First-principles data

Calculations on AlAg (space group I41/amd) with rev-vdW-DF2 yield a density of electronic states g(E) within roughly 0.2 eV on either side of the Fermi level of 0.348 states/eV per atom and a Fermi velocity averaged over the Fermi surface of 10.53 10⁵ m/s.
Calculations on GaPt2Zr2Sb (space group P-4m2) with r²SCAN yield a ρ of 10.21 g/cm^3, a decomposition energy ΔE_d (compound minus competing phases) of 18 meV atom⁻¹ and an E_coh per atom of 5.81 eV atom⁻¹.
Calculations on CuPb5F12 (space group C2/m) with r²SCAN (remark: the magnetic order is undecided) yield a magnetic moment of 0.06 μ_B/atom.
Calculations on zinc-blende ZnSe (space group F-43m) (+1.5% biaxial strain in the (001) plane, other dimensions held) with PET-MAD-S 1.6 (machine-learned potential) yield a strain energy of 4.181 meV atom⁻¹ and a mean biaxial stress (tension positive) of 1.891 GPa.
With r²SCAN, we obtain for Ta4NiP (space group I422) an enthalpy of formation of -0.62 eV atom⁻¹.
With PBE+D3(BJ), we obtain for a 2D form of Sb2SeTe2 (parallel bilayer, Te-on-Sb stacking) a bilayer E_bind per unit area of 0.374 J/m2.
With GFN1-xTB (tight binding), we obtain for InP (-1.2% uniaxial deformation along [110]) a strain energy of 0.860 meV atom⁻¹ and a σ (uniaxial, tension positive) of -0.874 GPa.
With r2SCAN+rVV10, we obtain for SiBO3F (space group R3) a magnetic moment of 0.00 μ_B/atom.
Calculations on RbCaCl3 (space group Pm-3m) with r²SCAN yield a ρ of 2.49 g/cm^3, a decomposition energy ΔE_d (compound minus competing phases) of 15 meV atom⁻¹ and an E_coh per atom of 3.91 eV atom⁻¹.
With PBEsol with the coupling to phonons, we obtain for LuRu2Si2 (space group I4/mmm) a Sommerfeld coefficient of 6.94 mJ/(mol K²).
With PBE, we obtain for OsSbSe (space group P213) an enthalpy of formation of 0.09 eV atom⁻¹.
With HSE06, we obtain for K2TlI (space group R-3m) a theoretical band gap of 0.00 eV.
Calculations on LaCu2 (space group P6/mmm) with PBEsol yield a cell volume per atom of 19.8 Å^3/atom. In experiments on it, the volume is 20.81 Å³/atom (diffraction).
Calculations on SnHgCs2 (space group P-62m) with r2SCAN+rVV10 yield a magnetic moment of 0.00 μ_B/atom.
With PET-OMAD-S (machine-learned potential), we obtain for 3C-SiC (space group F-43m) (P = 8 GPa) a K_0 of 244 GPa. When SiC (β, F-43m) at ambient pressure is measured, the bulk modulus is 220 GPa.
With the Bethe-Salpeter equation (on r2SCAN's bands, from G0W0's gap), we obtain for ZnHfB2O6 (space group R-3) (gap: G0W0) a theoretical first bright exciton energy (based on the G0W0 gap) of 6.58 eV.
Calculations on Fe3UB2 (space group P6/mmm) with PBE yield a magnetic moment of 0.00 μ_B/atom.
With HSE06, we obtain for BaSrCa2Sn2 (space group P4mm) a theoretical E_g^dir of 0.85 eV.
Calculations on Pb2AlCl7 (space group P31m) with r2SCAN+rVV10 yield a ρ of 3.83 g/cm^3, a decomposition energy ΔE_d (compound minus competing phases) of 87 meV atom⁻¹ and an E_coh per atom of 3.45 eV atom⁻¹.
With r²SCAN, we obtain for ZnCu5Mn2 (space group P4/mmm) a maximum on-site magnetic moment of 3.84 μB, a spontaneous magnetization of 0.93 T, an abs((N_↑ − N_↓)/(N_↑ + N_↓)) at E_F of 30 % and a FM stabilisation energy against the most favourable competing order of 16 meV per magnetic atom.
Calculations on In2ThLa5 (space group P4/mmm) with r2SCAN+rVV10 yield a ρ of 7.59 g/cm^3, a decomposition energy ΔE_d (compound minus competing phases) of 32 meV atom⁻¹, an E_coh per atom of 4.45 eV atom⁻¹ and a density of states at the Fermi level of 1.23 per eV per atom.
Calculations on Co7Si (space group Im-3m) with r²SCAN yield a maximum on-site magnetic moment of 2.09 μB, a spontaneous magnetization of 1.71 T, an abs((N_↑ − N_↓)/(N_↑ + N_↓)) at E_F of 57 % and a FM stabilisation energy against the most favourable competing order of 128 meV per magnetic atom.
With PW91, we obtain for a sheet of Mo3TeSe5 (remark: doubtful: it includes the strain energy of another functional's geometry) a mixing energy relative to isostructural MoTe2 and MoSe2 sheets of 5.983 meV atom⁻¹.
Calculations on VNbAg6O8 (space group C2) with HSE06 (remark: doubtful: it includes the strain energy of another functional's geometry) yield a mixing enthalpy with respect to C2/c Ag3VO4 and C2/c Ag3NbO4 of 0.927 meV atom⁻¹.
Calculations on Fe on the Ti site (FeTi) in TiBaO3 (space group Pmm2) (1-in-8 doping, with -3% equibiaxial strain parallel to (100)) with PBEsol yield a lattice constant a of 3.844 Å, a cell length b of 4.066 Å, a length of lattice vector c of 3.939 Å, a ⟨d⟩ from the doped site to its 6 NNs of 1.965 Å and an atomic volume change ΔΩ/Ω_0 of 0.453 %.
Calculations on Sn2AuAg (space group P-3m1) with MACE-MPA-0 (machine-learned potential) yield an enthalpy of formation of -0.10 eV atom⁻¹.
With PBEsol, we obtain for Zr3N (space group P6322) an electron-phonon resistivity at 300 K of 52.5 μΩ cm.
With HSE06, we obtain for NiK2F5 (space group P4/mmm) a theoretical band gap of 3.56 eV.
With PBE, we obtain for B1 BaS a theoretical minimum direct band gap of 2.272 eV. When it is measured, the smallest direct gap is 3.94 eV (NaCl type, single crystal, 2 K, direct gap at X point).
Calculations on AlHfAu2 (space group Fm-3m) with PBEsol yield a ρ of 14.23 g/cm^3 and a density of states at the Fermi level of 0.28 per eV per atom.
With MS2, we obtain for BaAlGeH (space group P3m1) (at 4 GPa) a cell volume per atom of 19.8 Å^3/atom. In the lab, BaAlGeH (P3m1) at ambient pressure shows a volume of 21.32 Å³/atom (300 K, diffraction).
Calculations on spinel Sc2ZnO4 with r²SCAN yield a cell volume per atom of 11.9 Å^3/atom.